Simulation summary

Crystal & Space group & Case & measured & Functional & Remark & Result \\
\hline
GaAu$_6$La$_2$ & P-3m1, no. 164 & - & - & r2SCAN meta-GGA & - & plasma frequency 4.42 eV; rms Fermi velocity 6.57 ×10⁵ m/s; resistivity times mean free path 17.6 ×10⁻¹⁶ Ω m²; lowest plasma frequency 4.32 eV; highest plasma frequency 4.46 eV; resistivity times mean free path along best axis 17.6 ×10⁻¹⁶ Ω m² \\
OsGa$_3$Cu$_4$Te$_8$ & P-4, no. 81 & - & - & r2SCAN meta-GGA & - & bulk modulus 57 GPa \\
Cs2TiCl4Br2 & C2/m & on the lattice of Cs2HfCl4Br2 & - & HSE06 hybrid DFT & - & calculated band gap 3.2 eV \\
ordered Ta$_{0.4}$Nb$_{0.6}$N & P-6m2, no. 187 & - & - & PET-OMat-S (machine-learned potential) & - & lowest optical phonon at the zone centre (negative if imaginary) 92.76 cm⁻¹ \\
C$_6$H$_{18}$Cl$_2$N$_{18}$O$_4$Zn & P3, no. 143 & - & - & r2SCAN+rVV10 & - & electrons per atom (filled shells, N 2p) 3.6; band centre from the valence band top (filled shells, N 2p) -5.11 eV; electrons per atom (filled shells, H 1s) 0.5; band centre from the valence band top (filled shells, H 1s) -7.28 eV; electrons per atom (filled shells, Cl 3p) 3.5; band centre from the valence band top (filled shells, Cl 3p) -2.32 eV \\
RuFeZr$_2$ & P4/mmm, no. 123 & - & - & r2SCAN meta-GGA & - & interband ε2 (3 eV) 20; interband ε2 (5 eV) 14 \\
RbYMnSe3 & Cmcm & - & - & r2SCAN+rVV10 & - & energy above hull 0.0 meV/atom; cohesive energy 4.46 eV/atom; density 4.52 g/cm³ \\
calcium metastannate & Pnma, no. 62 & - & - & r2SCAN shifted to the HSE06 gap & - & onset of direct absorption at 1 per μm 4.41 eV; calculated onset above band gap 0.22 eV; onset of direct absorption at 10 per μm 4.88 eV; direct absorption at 589 nm 0.00 per μm; efficiency of an ideal solar cell 0.5 μm thick by direct absorption 0.0 % \\
Pt$_7$Mn & I4/mmm, no. 139 & +0.75% uniaxial strain along [001] & - & PET-OMat-S (machine-learned potential) & - & volume 15 Å³/atom \\
GaYGe & I4$_1$md, no. 109 & - & - & r2SCAN meta-GGA & - & colour CIELAB (L*) 78; colour CIELAB (a*) 0.00; colour CIELAB (b*) 6; colour CIELAB (C*) 6 \\
Ga$_4$IrNi$_3$Ca$_2$ & P-4m2, no. 115 & - & - & r2SCAN meta-GGA & - & calculated band gap with spin-orbit coupling 0.00 eV \\
TaScN$_2$ & R3m, no. 160 & - & - & r2SCAN meta-GGA & - & states at the Fermi level 0.004 per eV per atom \\
Cd2ZnSe2S & Imm2 & - & - & r2SCAN+rVV10 & - & volume 25 Å³/atom \\
Mn$_3$CoN$_4$ & I-42m, no. 121 & - & - & r2SCAN meta-GGA & - & quadrupole coupling size (N) 0.369 MHz; highest NQR line (N) 0.294 MHz \\
C7H12N2O3 & P-1 & - & - & r2SCAN+rVV10 & - & elastic constant (C44) 6.1 GPa; elastic constant (C55) 3.3 GPa; elastic constant (C66) 2.2 GPa; elastic constant (C14) 1.4 GPa; elastic constant (C15) -1.7 GPa; elastic constant (C16) -0.2 GPa \\
NaMn2Mo2O10H3 & C2/m & - & - & r2SCAN+U & - & volume 12 Å³/atom \\
CoMg$_2$Sc$_3$ & Cmmm, no. 65 & - & - & r2SCAN meta-GGA & - & resistivity times mean free path along worst axis 21.7 ×10⁻¹⁶ Ω m² \\
nickel(II) selenite & Pnma, no. 62 & - & ordered moment 2.11 μB (for Ni, 2.3 K, neutron powder diffraction) & HSE06 hybrid DFT & not the ground state & largest spin moment on one atom 1.770 μB \\
SrNi(CN)$_4$·5H$_2$O(11-2) & C2/m, no. 12 & top layer SrN$_2$H$_2$, then C$_2$N$_2$H$_3$O$_2$, from the bulk band edges & - & r2SCAN+rVV10 & - & surface electron affinity 4.1 eV \\
perovskite KCoF3 & Pm-3m & - & - & r2SCAN+D3 & with PBEsol+U's ε∞ & highest phonon at Γ with LO-TO splitting 528 cm⁻¹ \\
ScAuS$_2$ & C2/c, no. 15 & - & - & r2SCAN meta-GGA & - & calculated least direct gap 1.42 eV; calculated band gap with spin-orbit coupling 1.10 eV \\
C$_{14}$H$_{11}$GdN$_2$O$_{11}$ & P-1, no. 2 & - & - & r2SCAN+rVV10 shifted to the HSE06 gap & - & onset of direct absorption at 1 per μm 3.80 eV; calculated onset above band gap 0.02 eV; onset of direct absorption at 10 per μm 3.86 eV; direct absorption at 589 nm 0.00 per μm; efficiency of an ideal solar cell 0.5 μm thick by direct absorption 0.3 % \\
RuMnNiLiO$_6$ & R3, no. 146 & - & - & r2SCAN+U & - & calculated least direct gap 1.70 eV \\
SnGa$_5$Ac$_3$O$_{14}$ & P321, no. 150 & - & - & r2SCAN meta-GGA & - & nearest neighbours (Ga–O) 1.81 Å; nearest neighbours (Sn–O) 2.07 Å; nearest neighbours (Ac–O) 2.52 Å \\